According to r2SCAN+rVV10, KHS4 (space group P-1) has an average volume per atom of 25.2 Å³/atom. At the r2SCAN meta-GGA level, Bi3SbO2Te4 (space group Cm) shows an average volume per atom of 29.7 Å³/atom. According to HSE06 hybrid DFT, Nb6Cd3Ag (space group Amm2) has an average volume per atom of 18.8 Å³/atom. At the DFT (PBEsol) level, CoPt7Ge4 (space group Pm) shows an average volume per atom of 14.7 Å³/atom. According to r2SCAN+U, CaFeO3 (space group P-1) has an average volume per atom of 12.8 Å³/atom. According to r2SCAN+U, CuCr3O8 (space group C2/m) has an average volume per atom of 11.7 Å³/atom. According to r2SCAN+SOC, LuCu4In (space group F-43m) (+3.6% biaxial strain in the (001) plane) has an average volume per atom of 15.5 Å³/atom. At the r2SCAN meta-GGA level, Ti2V2Co (space group I4/mmm) shows an average volume per atom of 13.9 Å³/atom. At the r2SCAN+rVV10 level, Rb2TbHoTe4 (space group P2/m) shows an average volume per atom of 36.6 Å³/atom. At the HSE06 hybrid DFT level, Mg4Bi (space group P-3m1) shows an average volume per atom of 25.0 Å³/atom. At the MACE-MPA-0 (machine-learned potential) level, Ga3Al2P4N (space group R3m) shows an average volume per atom of 19.0 Å³/atom. At the r2SCAN meta-GGA level, ordered Zr0.5Ti1.5Mn3Co (space group P3m1) shows an average volume per atom of 14.7 Å³/atom. According to DFT-LDA, BaAuSi (space group P-6m2) has an average volume per atom of 25.8 Å³/atom. According to r2SCAN meta-GGA, Sc5Ir4Sn (space group P4/mmm) has an average volume per atom of 17.9 Å³/atom. At the OFR2 level, TiLi (space group P4/nmm) shows an average volume per atom of 18.3 Å³/atom. According to r2SCAN meta-GGA, IrPtSi2 (space group Pmc21) has an average volume per atom of 14.6 Å³/atom. At the r2SCAN meta-GGA level, IrCuB (space group Fdd2) shows an average volume per atom of 11.7 Å³/atom. As measured, it has a volume of 11.74 Å³/atom (diffraction). According to r2SCAN meta-GGA, GdZrO4 (space group P-1) has an average volume per atom of 12.3 Å³/atom. According to r2SCAN meta-GGA, GaSnO2 (space group R-3m) has an average volume per atom of 13.3 Å³/atom. According to DFT (PBEsol), ordered Sn0.5Ge0.5Se (space group Pmmm) has an average volume per atom of 23.9 Å³/atom. According to HSE06 hybrid DFT, MgCdZnO3 (space group Cm) has an average volume per atom of 13.2 Å³/atom. According to r2SCAN meta-GGA, PbSn2Se3 (space group Immm) has an average volume per atom of 28.0 Å³/atom. According to LAK, YZr3N4 (space group Pm-3m) has an average volume per atom of 12.9 Å³/atom. At the r2SCAN meta-GGA level, KYIn2I6 (space group R3) shows an average volume per atom of 46.7 Å³/atom. At the r2SCAN meta-GGA level, YPtAl3 (space group Pnma) shows an average volume per atom of 18.9 Å³/atom. At the PET-OMat-S (machine-learned potential) level, Zr3TaGe2 (space group P-3m1) shows an average volume per atom of 19.0 Å³/atom. According to SevenNet-0+D3(BJ) (machine-learned potential), C4H7N3S2 (space group P2_1/c) (remark: doubtful: it relaxed to a cell whose proportions differ from the given one's by over 8%) has an average volume per atom of 10.1 Å³/atom. At the r2SCAN meta-GGA level, bcc Li shows an average volume per atom of 21.0 Å³/atom. In experiments on it, the volume is 21.63 Å³/atom (293 K, diffraction). According to r2SCAN+rVV10, In2SiSe (space group I-42d) has an average volume per atom of 28.6 Å³/atom. At the DFT (PBEsol) level, Y3ZnN (space group Cmcm) shows an average volume per atom of 20.7 Å³/atom. According to r2SCAN meta-GGA, Hg5ZnS4Te2 (space group P3m1) has an average volume per atom of 28.0 Å³/atom. According to r2SCAN+D3(BJ), MgTe (space group P-3m1) has an average volume per atom of 32.8 Å³/atom. When MgTe (P63mc) is measured, the volume is 33.00 Å³/atom (diffraction).